1. orthorhombic CN2OS2 (space group P2_12_12_1): HSE06+D3(BJ) softest optical mode frequency at q = 0 (negative if unstable) 42.15 cm^-1
2. Sr2TiNbO6 (space group P4/mmm): r2SCAN+U bare plasma frequency ω_pl 3.48 eV, Fermi velocity v_F (rms) 5.29 ×10⁵ m/s, resistivity–mean free path product (ρλ) 21.9 ×10⁻¹⁶ Ω m², smallest principal plasma frequency 3.44 eV, maximum Drude plasma frequency 3.50 eV, product of resistivity and electron mean free path along the most favourable axis 21.2 ×10⁻¹⁶ Ω m²
3. orthorhombic Mo2V (space group Cmcm), (010) surface plane, slab thickness = 6.5 Å: HSE06 calculated band gap 0.0 eV
4. hexagonal MoRu7 (space group P-6m2): r2SCAN mean Bader charge on molybdenum atoms 0.84 e, mean Bader charge on ruthenium atoms -0.12 e
5. monoclinic C3Cl7MoOS2 (space group Pc): r2SCAN+U+rVV10 formation energy from the elements -0.5 eV per atom
6. hexagonal AsFe3Pt3Sb2 (space group P-6): HSE06 formation energy from the elements -0.2 eV per atom
7. cubic AlCoPtSc (space group F-43m): r2SCAN calculated band gap 0.0 eV
8. Tl4US4 (space group C2/m): r2SCAN+rVV10 energy above hull (E_hull) 0.0 meV atom⁻¹, cohesive energy per atom 4.02 eV per atom, calculated density 7.86 g/cm^3
9. P-3m1 Ni2In3(10-10) on F-43m TiCoSb(110): r2SCAN+rVV10 with HSE06 band edges (remark: this method failed a lab check: a barrier's change between two metals on one substrate) electron Schottky barrier 0.656 eV, hole Schottky barrier 0.744 eV
10. monoclinic AlGaNSb (space group Cm), ordered, space group Cm, 50% unlike pairs: PBEsol formation energy from the elements -0.3 eV per atom
11. Ce3MnGaS7 (space group P63), at 300 K: r2SCAN a-axis κ_ph within one 100 nm crystallite 1.0 W/(m·K), single-grain lattice thermal conductivity κ_l (b axis, 100 nm grain) 1.0 W/(m·K), phonon thermal conductivity in the c direction inside one 100 nm grain 1.6 W/(m·K)
12. Na2MgNpSe4 (space group P2/m): r2SCAN calculated smallest direct gap 1.23 eV, calculated E_gap with SO coupling 1.03 eV
13. orthorhombic CaPSbSrZn (space group Cmc2_1), holes in the valence band: r2SCAN with spin–orbit coupling (remark: The undoped crystal's own electrons and holes change the coefficient by 10 μV/K or more up to 10¹⁸ per cm³ at 600 K and up to 10¹⁹ at 900 K, and the second set's often at heavier doping and lower temperature too. Those values hang on the gap, and on giving electrons and holes the same relaxation time. r2SCAN usually makes a gap too narrow. HSE06 gives these bands a gap of 0.61 eV) maximum PF/τ at 300 K 2.9 ×10¹⁰ W/(m K² s), maximum PF/τ at 600 K 8.0 ×10¹⁰ W/(m K² s), maximum PF/τ at 900 K 14 ×10¹⁰ W/(m K² s)
14. orthorhombic AuCsPRb (space group Amm2), neutral Va_Au defect, 32-atom cell, μ_i = μ_i(pure element): rSCAN (remark: doubtful: it includes the strain energy of another functional's geometry) formation energy E_f 1.9 eV
15. monoclinic PdPt5Te12 (space group C2/m): r2SCAN+rVV10 average Bader volume of Pd 18.0 Å3, average Bader volume of Pt 20.7 Å3, average Bader volume of Te 29.1 Å3
16. I4/mmm SrO2(001) on F-43m ZnS(100): r2SCAN+rVV10 interface separation energy 0.470 J/m2, minimum interfacial distance 2.18 angstrom, dipole-induced potential shift at the interface -1.04 eV
17. monoclinic IrLa2Zn3 (space group Cm): r2SCAN DOS at E_F with SOC 0.56 per eV per atom, spin-orbit-corrected cohesive energy E_coh 3.59 eV per atom
18. SiAs2Se4 (space group Pccm): rev-vdW-DF2 min. optical phonon freq. (Γ point) -29 cm^-1, ω_max(Γ) without LO-TO splitting 483 cm^-1
19. cubic cadmium selenide (space group I-43m): LDA volume per atom 35 Å3/atom [expt.: CdSe (P63mc): volume = 28.05 Å³/atom (diffraction)]
20. TaRuAs (space group F-43m), Ta vacancy: r2SCAN with HSE06 band edges donor level (+1/0) above E_v 0.87 eV, donor level (+1/0) below E_c 0.46 eV, acceptor level (0/−1) above E_v 0.92 eV, acceptor level (0/−1) below E_c 0.40 eV, double acceptor level (−1/−2) above E_v 0.95 eV, double acceptor level (−1/−2) below E_c 0.38 eV
21. tetragonal CeS8Th3 (space group I4/mmm): r2SCAN density of states effective mass for electrons 24 mₑ, effective density of states in the conduction band at 300 K 2.9e+21 cm⁻³, energy difference between the first and second conduction bands 0.00 eV, m_h 0.74 mₑ, hole density-of-states effective mass 3.5 mₑ, effective density of states in the valence band at 300 K 1.6e+20 cm⁻³
22. ZrPtSn (space group F-43m): HSE06 calculated band gap 1.3 eV
23. BaRuIrSi2 (space group I-4m2): r2SCAN mean Bader charge on barium atoms 1.30 e, mean Bader charge on ruthenium atoms -0.87 e, mean Bader charge on iridium atoms -1.71 e, mean Bader charge on silicon atoms 0.64 e
24. trigonal Hf2S2Se4Ta (space group P3m1), uniaxial strain ε = +0.8% along [0001]: r2SCAN+rVV10 volume per atom 23 Å3/atom
25. orthorhombic Gd7O12Y (space group I2_12_12_1): HSE06 calculated smallest direct gap 5.24 eV
26. SrPdSn4 (space group Cmcm): r2SCAN palladium 4d occupation number per atom 9.3, centroid of the occupied Pd 4d PDOS (E_F = 0) -3.76 eV, tin 5s occupation number per atom 1.6, centroid of the occupied Sn 5s PDOS (E_F = 0) -7.14 eV, tin 5p occupation number per atom 2.7, centroid of the occupied Sn 5p PDOS (E_F = 0) -3.07 eV
27. trigonal MoO6PaZr (space group P-31c): r2SCAN+U shifted to the HSE06 gap direct absorption edge (α = 1 μm⁻¹) 3.17 eV, calculated absorption onset energy minus bandgap 0.20 eV, direct absorption edge (α = 10 μm⁻¹) 3.67 eV, direct contribution to the absorption coefficient at 589 nm 0.00 per μm, ideal solar cell efficiency η (thickness L = 0.5 μm, direct absorption) 3.2 %
28. NaSrCrO4 (space group P21/m): r2SCAN+U shifted to the HSE06 gap n_b(589 nm) 1.81, refractive index for 589 nm light polarised at an angle of 16° to the a-axis 1.89, principal index of refraction at λ = 589 nm with vibration direction 36° from c 1.97
29. monoclinic InNp2S6Tl3 (space group C2/m): HSE06 calculated band gap 0.8 eV
30. chalcopyrite cadmium germanium arsenide: rev-vdW-DF2 formation energy from the elements -0.1 eV per atom [expt.: formation enthalpy = -64.8 kJ/mol]
31. W2AuPd3 (space group Pmm2), +2.4% uniaxial strain along [001]: HSE03 volume per atom 15 Å3/atom
32. rhombohedral SeTa3Te7W (space group R3m): OFR2 (remark: doubtful: it includes the strain energy of another functional's geometry) formation energy from the elements -0.3 eV per atom